Calculated properties

r2SCAN predicts that Sc3Te2S2 [C2/m, No. 12] has a volume per atom of 23.8 A^3/atom.
PBEsol gives SrAu3Ni2 [P6/mmm] a volume per atom of 17.9 A^3/atom.
SCAN predicts that ordered Ge0.5Si0.5O2 [Cmmm, No. 65] has a volume per atom of 8.6 A^3/atom.
r2SCAN+rVV10 predicts that Na4HgAs2 [R-3m, No. 166] has a volume per atom of 27.6 A^3/atom.
PBEsol gives AuPdSn4 [I-4m2, No. 119] a volume per atom of 22.6 A^3/atom.
r2SCAN predicts that Mn2Al [I4/mmm, No. 139] has a volume per atom of 11.3 A^3/atom.
PBEsol predicts that AgAu4PdSn2 [Pmm2] has a volume per atom of 18.0 A^3/atom.
LDA predicts that 4H-GaSe has a volume per atom of 23.8 A^3/atom. In experiments on it, the volume is 24.41 Å³/atom (diffraction).
BEEF-vdW gives Na2CdI4 [I-42m, No. 121] (remark: doubtful: it relaxed to a cell whose proportions differ from the given one's by over 8%) a volume per atom of 48.3 A^3/atom.
r2SCAN gives KO3Br [P21/m] a volume per atom of 18.2 A^3/atom. In experiments on KO3Br (R3m), the volume is 16.95 Å³/atom (diffraction).
r2SCAN predicts that Li2AlC [R3m, No. 160] has a volume per atom of 15.9 A^3/atom.
r2SCAN gives Sr3Pd2Ag [Pnma, No. 62] a volume per atom of 29.1 A^3/atom.
r2SCAN predicts that Ti4In2C [I4_1/amd, No. 141] has a volume per atom of 16.3 A^3/atom.
PBEsol+D3(BJ) gives cubic LaAlO3 [Pm-3m] (+1% biaxial strain in the (001) plane) a volume per atom of 10.7 A^3/atom. Measurements on unstrained LaAlO3 (Pm-3m) find a volume of 11.08 Å³/atom (diffraction).
PET-OMat-S (machine-learned potential) predicts that MgSnSe2 [P4/nmm] (4 + 4 superlattice) has a volume per atom of 24.8 A^3/atom.
r2SCAN gives Gd2MoO6 [C2/c, No. 15] a volume per atom of 13.2 A^3/atom.
r2SCAN gives Ag6SeF5 [C2/m, No. 12] a volume per atom of 15.3 A^3/atom.
PET-MAD-S 1.6+D3(BJ) (machine-learned potential) predicts that Cu2CaSiS3Se [Cm] has a volume per atom of 19.8 A^3/atom.
PET-OMAD-S (machine-learned potential) gives ordered AlAs0.625Sb0.375 [R3m, No. 160] a volume per atom of 25.1 A^3/atom.
r2SCAN+rVV10 gives Ba2InTiS5 [Cmc2_1, No. 36] a volume per atom of 25.0 A^3/atom.
PET-OMat-S (machine-learned potential) gives In2Ga2ZnCuO8 [Pm] (-2% uniaxial strain along [010]) a volume per atom of 12.0 A^3/atom.
r2SCAN predicts that Sc4Ru3Cu [P4/mmm, No. 123] has a volume per atom of 16.4 A^3/atom.
r2SCAN predicts that Er5HgTl3 [P6_3/mcm, No. 193] has a volume per atom of 26.6 A^3/atom.
MACE-MPA-0 (machine-learned potential) predicts that Cs2KRbO4Cl2 [Cm] has a volume per atom of 30.1 A^3/atom.